Values from experiment

composition	cell volume V (lab-measured) [Å³]
ScCl3 (hexagonal, R-3, hexagonal axes, 24 atoms per cell)	627.1
Nb2GeC (P63/mmc, 8 atoms per cell)	116.5
NaMgF3 (perovskite, Pm-3m, Z = 1, high-temperature form, above 900 C)	61.86
AsPd3 (DO_e, I-4, Z = 8)	481.6
Li5NpO6 (Li5ReO6 type, P3112, 36 atoms per cell)	343.4
KCuF3 (I4/mcm, 20 atoms per cell, diffraction)	269.8
Ba4Ga4SnSe12 (tetragonal, P-421c, 42 atoms per cell)	1205
C6H7O3N3 (P212121, Z = 4, 298 K, diffraction)	736.3
Na2TiF6 (hexagonal, P321, Z = 3)	376
GaSe (β, hexagonal, P63/mmc, 8 atoms per cell)	193
PdTe2 (Cd(OH)2 type, P-3m1, Z = 1, 293 K, X-ray powder diffraction)	72.33
Na5Fe3F14 (P42212, 44 atoms per cell, diffraction)	561.1
NbBe12 (ThMn12 type, I4/mmm, 26 atoms per cell)	231.7
Pd2Si (Fe2P type (C22), P-62m, 9 atoms per cell, Si-rich limit)	126.8
K2CoP4H8O16 (P-1, Z = 1, 292 K, diffraction)	361.3
InNi2 (P63/mmc, 6 atoms per cell, diffraction)	77.6
Nd3Co13B2 (P6/mmm, Z = 1, diffraction)	240.3
Mn2Sn (P63/mmc, 6 atoms per cell, diffraction)	92.87
Na2MgAlF7 (Imma, 44 atoms per cell, diffraction)	515.6
Cs2NbAgSe4 (Fddd, Z = 8, diffraction)	2233
C6H9O5N4Cl (P-1, 50 atoms per cell, 223 K, diffraction)	505.4
AlSb (F-43m, 8 atoms per cell, 298 K)	227
K2H5F7 (P21/c, Z = 4, diffraction)	684.9
Fe2Ti4O (E9_3, Fd-3m, Z = 16)	1433
BaCo3P4O14 (P21/c, Z = 2, 293 K, diffraction)	527.5
Rb2Pd(IBr2)2 (I4/mmm, Z = 2)	638
Fe1.5Co0.5Nb (alloy, C14, P63/mmc, 12 atoms per cell, powder, XRD Rietveld)	157.1
H7C5SN3O (P-1, Z = 2, 293 K, diffraction)	351.7
CeRu4B4 (LuRu4B4 type, I41/acd, Z = 8)	841.8
YCo5 (P6/mmm, Z = 1)	83.96
KGe3As3 (Pnma, 28 atoms per cell)	700.3
FeCr2S4 (spinel, Fd-3m, 56 atoms per cell)	999.4